| crystal | space group | system | theory | remark | volume [Å³/atom] | observed |
|---|---|---|---|---|---|---|
| BaGa2Pt2Sn4Sr | Amm2, #38 | - | DFT-PBEsol | - | 24 | - |
| Ba2ReH7 | Cm | +0.8% biaxial strain in the (001) plane | vdW-DF3-opt2 | - | 14 | - |
| Ag2Al4Cu | R3m, #160 | (0001)-plane biaxial strain: -2% | EAM (force field) | doubtful: it relaxed to a cell whose proportions differ from the given one's by over 8% | 16 | - |
| AuIn2O8Pu | C2/m, #12 | - | DFT-r2SCAN | - | 13 | - |
| sodium zinc fluoride | R3c, #161 | - | BLYP+U | - | 12 | NaZnF3 (Pnma): volume 11.72 Å³/atom (293 K, diffraction) |
| Be2Cd2S3Se | Amm2, #38 | - | revTPSS | - | 20 | - |
| Cu4Si3 | R-3m | - | DFT-r2SCAN | - | 14 | - |
| Rh2MnGa | P4/mmm | - | DFT-r2SCAN | - | 14 | - |
| W3Mn | Cmmm | - | DFT-r2SCAN | - | 15 | - |
| Mo2PtTi3 | Cmmm, #65 | - | DFT-r2SCAN | - | 16 | - |
| Ag9Cu | P4/mmm | - | EAM (force field) | - | 17 | - |
| Cs3Se3Tl | C2/m, #12 | - | r²SCAN+rVV10 | - | 41 | - |
| BIn4P3Sb2 | Cm, #8 | - | HSEsol | - | 25 | - |
| tetragonal lithium metaborate | - | - | DFT-r2SCAN | - | 7 | LiBO2 (P21/c): volume 9.26 Å³/atom (diffraction) |
| GaNiPtRh | I-4m2, #119 | - | DFT-r2SCAN | - | 13 | - |
| Sc2AlIn3Se6 | Cm | - | DFT-PBEsol | - | 24 | - |